Task: estimate the derived from diffusion Monte Carlo on cohesion (with LDA's fixed nodes) and from the RPA on formation and cohesion (on r²SCAN's orbitals) result for trigonal SrCa₂Sb₂ (space group P3̄m1).
Answer: RPA underbinding in the cohesive energy 0.14 eV per atom

Task: estimate the PBEsol with the coupling to phonons result for rhombohedral CoNi₃P₈ (space group R3̄).
Answer: Sommerfeld constant γ 11.13 mJ/(mol K²)

Q: What does r2SCAN give for hexagonal Ca₂LaCu₆ (space group P6/mmm)?
A: The computed band gap is 0.00 eV.

Task: estimate the vdW-DF2 result for CdZn4Se5 (space group R3m) (-0.75% biaxial strain in the (0001) plane).
Answer: mean atomic volume 27.0 Å³/atom

Q: What does r2SCAN give for CaYMgZn (space group P4mm)?
A: The imaginary part of the interband dielectric function at 3 eV is 9.6 and the imaginary part of the interband dielectric function at 5 eV is 3.8.

Q: What does LDA give for monoclinic ZrTaV₁₀ (space group C2/m)?
A: The computed band gap is 0.00 eV.

Q: What does r²SCAN+rVV10 with HSE06 band edges give for Pt(001) on LiNbO3(11−20) (lithium niobate structure)?
A: The electron injection barrier is 1.54 eV.

When Ba2CaMoO6 (Fm-3m) is measured, the highest zone-centre phonon is 802 cm⁻¹ (powder, Raman).
Task: estimate the r2SCAN result for Ba2CaMoO6 (space group Fm-3m) (remark: has imaginary modes; without LO-TO splitting).
Answer: highest-frequency Γ mode without LO–TO splitting 811 cm⁻¹

Q: What does r²SCAN with the coupling to phonons give for Mg5B6O2 (space group R-3m) (spin-orbit: if heavy)?
A: The γ (r2SCAN, with SOC correction if any) is 6.79 mJ/(mol K²).

Task: estimate the PBEsol result for BaMgAsF (space group P4/nmm) (on the lattice of BaMgPF).
Answer: lowest ω_opt(Γ) (< 0 if imaginary) 79.23 cm⁻¹, direction-averaged optical dielectric constant 6.296 and polarization-averaged long-wavelength refractive index 2.509

Q: What does r²SCAN+rVV10 give for TiO₂(100) [P4₂/mnm] on a hexagonal BaAgP(101̄2) substrate, coincidence cell 2?
A: The ideal work of separation (W_sep) is 1.06 J m-2, the minimum atom–atom distance between film and substrate is 2.41 Å and the interfacial dipole is 2.00 eV.

Q: What does r2SCAN give for orthorhombic Sr₄TiRuO₈ (space group Cmmm)?
A: The conduction-band density-of-states effective mass is 34 m_0, the conduction-band effective DOS at room temperature is 5e+21 cm⁻³, the energy separation to the next conduction band of the same spin is 0.00 eV, the hole effective mass mh* is 1.9 m_0, the mdh* is 2.7 m_0 and the hole effective density of states (Nv) at room temperature is 1.1e+20 cm⁻³.

Q: What does r²SCAN+rVV10 give for C12H9BrO (space group Cc)?
A: The magnitude of the Br quadrupole coupling constant is 552 MHz and the highest ν_NQR(Br) is 276 MHz.

Q: What does r2SCAN give for trigonal SrVAsO₆ (space group P3̄1c)?
A: The heat of formation is -2.32 eV per atom.

Q: What does PET-OMat-S (machine-learned potential) give for neutral antisite Rh on the Mg sublattice (Rh_{Mg}) in orthorhombic CaMg₂Rh (space group Cmcm) (32-atom cell, from the pure elements)?
A: The E_f is 0.44 eV.

Task: estimate the r2SCAN result for orthorhombic Ca₂Co₇P₄ (space group Pmn2₁).
Answer: minimum Co–P interatomic distance 2.11 Å and minimum Ca–P interatomic distance 2.80 Å

Q: What does r2SCAN give for ScMgSn (space group P63/mmc)?
A: The heat of formation is -0.47 eV per atom.

Task: estimate the r²SCAN+U result for trigonal CaMnRuO₆ (space group P312).
Answer: imaginary part of the interband dielectric function at 0.5 eV 13, imaginary part of the interband dielectric function at 0.75 eV 5.2, imaginary part of the interband dielectric function at 1 eV 0.29, imaginary part of the interband dielectric function at 1.25 eV 0.03, imaginary part of the interband dielectric function at 1.5 eV 2.2 and imaginary part of the interband dielectric function at 2 eV 6.4

Q: What does r2SCAN give for amorphous Ca59Zr20Ti16P5 (remark: a learned potential made the glass; the alloy has partly unmixed)?
A: The electrical resistivity at room temperature from the Kubo-Greenwood formula is 159 μΩ·cm.

Task: estimate the r²SCAN+rVV10 result for monoclinic BaAgScTe₃ (space group P2₁/m) (at 300 K).
Answer: heat-carrier mean free path (median) 21 nm, κ-weighted median phonon speed 1.6 km/s and median lifetime of heat-carrying phonons 14 ps

Q: What does r2SCAN give for orthorhombic La₂ZnGe₃ (space group Fmmm)?
A: The Fermi-level density of states is 0.38 per eV per atom.

Task: estimate the r2SCAN result for BaY3F11 (space group P-1).
Answer: electric field gradient Vzz at Ba 6.24 ×10²¹ V/m², asymmetry parameter η of the Ba EFG tensor 0.86, magnitude of the Ba quadrupole coupling constant 35.6 MHz and highest ν_NQR(Ba) 19.9 MHz

Task: estimate the r²SCAN+U result for Mn11Fe(PO4)12 (space group Pm).
Answer: hull distance 15 meV atom⁻¹ and density 3.61 g/cm³

Task: estimate the rVV10 result for rhombohedral BiGaSb₂S₆ (space group R3m) (on the lattice of BiInSb2S6).
Answer: lowest ω_opt(Γ) (< 0 if imaginary) -59.40 cm⁻¹

Q: What does r²SCAN with HSE06 band edges give for WP₂ on top of ZnO(0001̄) (remark: this method failed its lab check)?
A: The electron injection barrier is 0.27 eV and the hole injection barrier is 2.23 eV.

Q: What does r²SCAN+U give for monoclinic Na₃PuI₆ (space group C2)?
A: The computed band gap is 1.75 eV.

Task: estimate the HSE06 result for Li incorporated on the Cd sublattice (Li_{Cd}) in orthorhombic CdZnS₂ (space group Pmc2₁) (remark: further charges may be stable).
Answer: ε(+/-) − Ev 0.29 eV and Ec − ε(+/-) 2.32 eV

Q: What does r2SCAN give for monoclinic InAlF₄ (space group C2/c)?
A: The heat of formation is -3.18 eV per atom.

Q: What does r²SCAN with HSE06 band edges give for the O vacancy (V_{O}) in pseudowollastonite-type YSiO₂N (space group C2/c) (site 8f at 0.14 0.15 0.2, in the growth that favours it most) (remark: further charges may be stable; By its imaginary polar vibration the perfect crystal would distort at 0 K, and these numbers are for the undistorted form)?
A: The formation energy with the Fermi level at midgap is 1.06 eV.

Q: What does r2SCAN give for Nb2V4Co3N3 (space group C2/c)?
A: The ρλ along the worst axis is 28.4 ×10⁻¹⁶ Ω m² and the degree of transport spin polarisation is 18 %.

Task: estimate the r²SCAN+rVV10 result for monoclinic Zr₂TiN₂ (space group C2/m).
Answer: shear modulus μ 125 GPa and Young's modulus of elasticity 313 GPa

Task: estimate the HSE06 result for a (001)-oriented surface of cubic NiSeS (space group P2₁3) (5.7 Å film) (remark: doubtful).
Answer: computed band gap 1.22 eV